DFT results

tetragonal cupric oxide (CuO) (No. 87) by r2SCAN+U -> energy above hull (E_hull) 76 meV/atom, mass density 5.76 g/cm^3 [observed: CuO (monoclinic, C2/c): density 6.4 g/cm³ (298 K)]
tetragonal TaPrNaKO5 (No. 129) by r2SCAN -> electron effective mass in the ab plane 0.76 m_e, me* along c 1.5 m_e
orthorhombic Rh5Mo (No. 65) by optB86b-vdW -> calculated VBM–CBM gap 0.00 eV
monoclinic Co2Sr2O5 (No. 8) by r2SCAN+U (remark: has imaginary modes; without LO-TO splitting) -> ω_max(Γ) 766 cm^-1
monoclinic V4FeNiO12 (No. 5) by r2SCAN+U and HSE06 -> highest polar LO phonon frequency 1027 cm^-1
tetragonal IrNb4Ta5 (No. 123) by r2SCAN -> real part of the dielectric function at 633 nm -10, ε″(633 nm) 19
monoclinic Ba2CN2Cl2 (No. 12), temperature: 300 K by r2SCAN+rVV10 -> isochoric heat capacity per unit volume 1.39 MJ/(m³ K)
BaHfS3 (R-3) by r2SCAN+rVV10 shifted to the HSE06 gap -> refractive index perpendicular to the c axis at 589 nm 2.54, refractive index along the c axis at 589 nm 2.56
orthorhombic Al5AgPtLa (No. 44) by r2SCAN -> lanthanum electric field gradient (Vzz) 12.3 ×10²¹ V/m², lanthanum electric field gradient (EFG) asymmetry parameter 0.18, absolute value of eQV_zz/h at the lanthanum nucleus 61.2 MHz, highest La NQR frequency 13.1 MHz, silver electric field gradient (Vzz) -1.55 ×10²¹ V/m²
Hf5Sn3/GaN(0001) stack by r2SCAN with HSE06 band edges (remark: this method failed its lab check) -> electron injection barrier -0.12 eV, hole injection barrier 3.27 eV
MnGa2Se4 (I-42m) by r2SCAN -> largest phonon frequency in the Brillouin zone 290 cm^-1, maximum longitudinal phonon frequency at the Gamma point 287 cm^-1, average phonon frequency 157 cm^-1, Debye temperature ΘD based on the mean phonon frequency ⟨ω⟩ 302 K, max. phononic bandgap width 16 cm^-1, phonon zero-point energy EZP 29.3 meV/atom
orthorhombic antimony selenoiodide (SbSeI) (No. 62), biaxial ε∥ = +1.5%, (001) plane by HSE06@PBE -> calculated VBM–CBM gap 1.99 eV [observed: unstrained SbSeI (Pnma): band gap 1.7 eV (powder, diffuse reflectance)]
orthorhombic AuRbTe (No. 51) by r2SCAN+rVV10 -> RMS atomic displacement (Te, a axis, 298 K) 0.135 Å, √⟨u_b²⟩ of Te at 298 K 0.170 Å, 298 K rms displacement ⟨u_c²⟩^(1/2) of tellurium atoms 0.131 Å
monoclinic RuBa2K3O6 (No. 12) by r2SCAN shifted to the HSE06 gap -> RI (long-wavelength limit) 2.00, high-frequency dielectric constant ε∞ 3.99, n(589 nm) 2.09, long-wavelength refractive-index anisotropy 0.079, birefringence (λ = 589 nm) 0.102, Abbe number Vd 12
hexagonal Zn5Sr (No. 191) by r2SCAN -> formation energy per atom -0.23 eV per atom
Li18Rh4Be3H15 (I4mm) by r2SCAN -> elastic shear modulus 41 GPa, E-modulus 96 GPa
monoclinic Cu2UO10P2 (No. 12) by r2SCAN and HSE06 -> high-frequency dielectric constant ε∞ 3.14, ε_ion 4.07, refractive index 1.77, birefringence Δn 0.099, below-bandgap Fresnel reflectance 0.078, electronic dipole polarizability 19.5 Å³ per formula unit
Ba2Cu2SeSF2 (P4mm) by r2SCAN -> electron Fröhlich coupling constant 1.84, electron-polaron binding energy Eb 57 meV, e⁻ polaron eff. mass 0.68 m_e, average LO phonon energy 30 meV
tetragonal FeAg2F6 (No. 136) by r2SCAN+U -> D(EF) 0.42 per eV per atom
monoclinic Sc3SiSe (No. 11) by r2SCAN -> silicon electric field gradient (Vzz) -1.30 ×10²¹ V/m², silicon electric field gradient (EFG) asymmetry parameter 0.63, selenium electric field gradient (Vzz) 1.02 ×10²¹ V/m², selenium electric field gradient (EFG) asymmetry parameter 0.94
tetragonal U3Si2C2 (No. 139) by SevenNet-l3i5 (machine-learned potential) -> wavenumber of the lowest-lying optical phonon at the Brillouin zone centre (negative if imaginary) 84.88 cm^-1
rhombohedral TaCsH6 (No. 148) by PET-MAD-S 1.6 (machine-learned potential) (remark: doubtful; without LO-TO splitting) -> ω_max(Γ) 1910 cm^-1
SrTi4(PO4)6 (R-3) by r2SCAN -> phonon free energy at 50 K 93 meV/atom, phonon free energy at 100 K 91 meV/atom, phonon free energy at 200 K 84 meV/atom, phonon free energy at 298 K 71 meV/atom, phonon free energy at 600 K -1 meV/atom, phonon free energy at 1000 K -148 meV/atom
tetragonal ZnMgS2 (No. 122) by G₀W₀@r2SCAN -> G0W0 Fermi surface complexity factor for holes 1.8, hole mass mh at the G_0W_0 level (min. over directions) 1.17 m_e, hole mass mh at the G_0W_0 level (max. over directions) 1.22 m_e, assured Nv*K* for holes from single-shot GW 1.8, assured hole DOS mass mdh from single-shot GW 1.78 m_e
SrFeRuAs2 (I-4m2) by r2SCAN -> formation energy per atom -0.65 eV per atom
hexagonal AlPtZr (No. 190) by r2SCAN -> interband part of Im ε(ω) at a photon energy of 0.5 eV 20, interband part of Im ε(ω) at a photon energy of 0.75 eV 33, interband part of Im ε(ω) at a photon energy of 1 eV 29, interband part of Im ε(ω) at a photon energy of 1.25 eV 30, interband part of Im ε(ω) at a photon energy of 1.5 eV 29, interband part of Im ε(ω) at a photon energy of 2 eV 28
monoclinic SrKB5O9 (No. 14) by r2SCAN+SOC -> valence-band spin splitting 0.00 meV, spin-splitting coefficient αVB 0.00 eV Å, conduction-band spin splitting Δc 0.00 meV, coefficient α of the linear-in-k spin splitting in the conduction band 0.00 eV Å
monoclinic AgAsS2 (No. 15) by r2SCAN -> volume per atom 20.6 Å^3/atom [observed: AgAsS2 (R-3): volume 21.44 Å³/atom (diffraction)]
chalcopyrite-type zinc germanium phosphide, temperature: 300, mass of: Zn, mass: 9.0 by Boltzmann equation in r2SCAN, with Zn's mass set to 9 -> wave-like tunneling fraction of the lattice thermal conductivity at 300 K from the Boltzmann transport equation in r2SCAN with the mass of one element altered 0.32 %, Γ_4ph/Γ_total of heat-carrying phonons at 300 K (r2SCAN, BTE, mass of one element changed) 6.0 %, phonon MFP at 50% κL accumulation at 300 K from the r2SCAN BTE with the atomic mass of one element modified 466.2 nm, κL along a at 300 K (BTE, r2SCAN, one element's mass modified) 50.53 W/(m·K), b-direction κph at 300 K from the Peierls–Boltzmann equation at the r²SCAN level, with one element assigned a different atomic mass 50.53 W/(m·K), lattice thermal conductivity along the c axis at 300 K (BTE, r2SCAN, one element's mass modified) 50.97 W/(m·K)
ZnO (P63mc) by r2SCAN -> ε_elec from r2SCAN 4.44 [observed: ZnO (wurtzite, P63mc): electronic permittivity 3.7 (298 K)]
α-Ca2SiO5H2 (001) surface, top layer half a layer of O, then H, O, Si, Ca, 2 O and H, from the bulk band edges by r2SCAN -> E_vac − E_CBM 1.36 eV
trigonal CuCoSb2 (No. 164) by r2SCAN -> average Bader charge of Co -0.24 e, average Bader charge of Cu 0.02 e, average Bader charge of Sb 0.11 e